r²SCAN run on Ir2WB3 (R32, #155) finished: shear modulus = 152.1 GPa, Young's modulus = 396 GPa
r²SCAN run on Sc3RuIn2 (P-3m1), no spin finished: shear modulus = 38 GPa, Young's modulus = 100 GPa
r²SCAN run on ScNi2B2 (Cmmm) finished: shear modulus = 83 GPa, Young's modulus = 214 GPa
GGA-PBE run on Pt3Al2 (C2/m) finished: shear modulus = 65.2 GPa, Young's modulus = 176 GPa
r²SCAN run on ScCsF4 (P4/mmm, #123) finished: shear modulus = 21 GPa, Young's modulus = 54 GPa
r²SCAN run on CaLiAs (P-62m, #189) finished: shear modulus = 39.8 GPa, Young's modulus = 94 GPa
r²SCAN run on CdAsO2F (P4/nmm, #129) finished: shear modulus = 34 GPa, Young's modulus = 85 GPa
r²SCAN run on ZnCuNi2 (P4/mmm, #123) finished: shear modulus = 67 GPa, Young's modulus = 178 GPa
r²SCAN run on PtInGa (P4/nmm) finished: shear modulus = 25 GPa, Young's modulus = 71 GPa
r²SCAN run on cobaltite (cobalt sulfarsenide) finished: shear modulus = 120.1 GPa, Young's modulus = 282 GPa
r²SCAN run on Ga2Pd (Fm-3m, #225) finished: shear modulus = 18 GPa, Young's modulus = 52 GPa
r2SCAN+rVV10 run on ReNbO6 (P-1, #2) finished: shear modulus = 46.3 GPa, Young's modulus = 114 GPa
r²SCAN run on SnPbEu6O2 (Fm-3m, #225) finished: shear modulus = 39.7 GPa, Young's modulus = 96 GPa
r²SCAN run on Pd6HgZn (P4/mmm) finished: shear modulus = 40 GPa, Young's modulus = 111 GPa
r²SCAN run on GaBe3Ti2 (R-3m, #166) finished: shear modulus = 120.5 GPa, Young's modulus = 277 GPa
r²SCAN run on perovskite calcium titanate (Pnma, #62) finished: shear modulus = 113 GPa, Young's modulus = 283 GPa; vs experimental value: shear modulus = 106 GPa (ultrasonic interferometry)
r²SCAN run on Cd2Ni6CN (P4/mmm, #123) finished: shear modulus = 70 GPa, Young's modulus = 189 GPa
r²SCAN run on sodium indate (R-3m, #166) finished: shear modulus = 64 GPa, Young's modulus = 159 GPa
GGA-PBE run on Hf4Zr2Ni3 (I4/mcm) finished: shear modulus = 20 GPa, Young's modulus = 56 GPa
r²SCAN run on Be2Pt3Zr4Si3 (Pm, #6) finished: shear modulus = 91 GPa, Young's modulus = 232 GPa
GGA-PBE run on CsCl-type rhodium aluminide finished: shear modulus = 102 GPa, Young's modulus = 261 GPa
r²SCAN run on omeiite (OsAs2) finished: shear modulus = 134 GPa, Young's modulus = 322 GPa
r²SCAN run on Th3Ni2RuAl3 (P-62m) finished: shear modulus = 43 GPa, Young's modulus = 114 GPa
r²SCAN run on strontium metavanadate (C2/m, #12) finished: shear modulus = 31 GPa, Young's modulus = 71 GPa
r²SCAN run on Be2Ta2Ti (P4/mbm, #127), nonmagnetic calculation finished: shear modulus = 94 GPa, Young's modulus = 238 GPa
r²SCAN run on PdPtCu (I4mm) finished: shear modulus = 60 GPa, Young's modulus = 165 GPa
r²SCAN run on Mo2BH (I4/mcm, #140) finished: shear modulus = 138 GPa, Young's modulus = 357 GPa
GGA-PBE run on TaPt (P4/mmm) finished: shear modulus = 119 GPa, Young's modulus = 307 GPa
r²SCAN run on ReWB2 (Amm2, #38) finished: shear modulus = 156 GPa, Young's modulus = 410 GPa
r²SCAN run on CoFeO2(OH)2 (Pm) finished: shear modulus = 99 GPa, Young's modulus = 245 GPa
r2SCAN+rVV10 run on ScI3Cl6 (R-3, #148) finished: shear modulus = 7 GPa, Young's modulus = 18.5 GPa
GGA-PBE run on Rh3Te (P63/mmc) finished: shear modulus = 27 GPa, Young's modulus = 77 GPa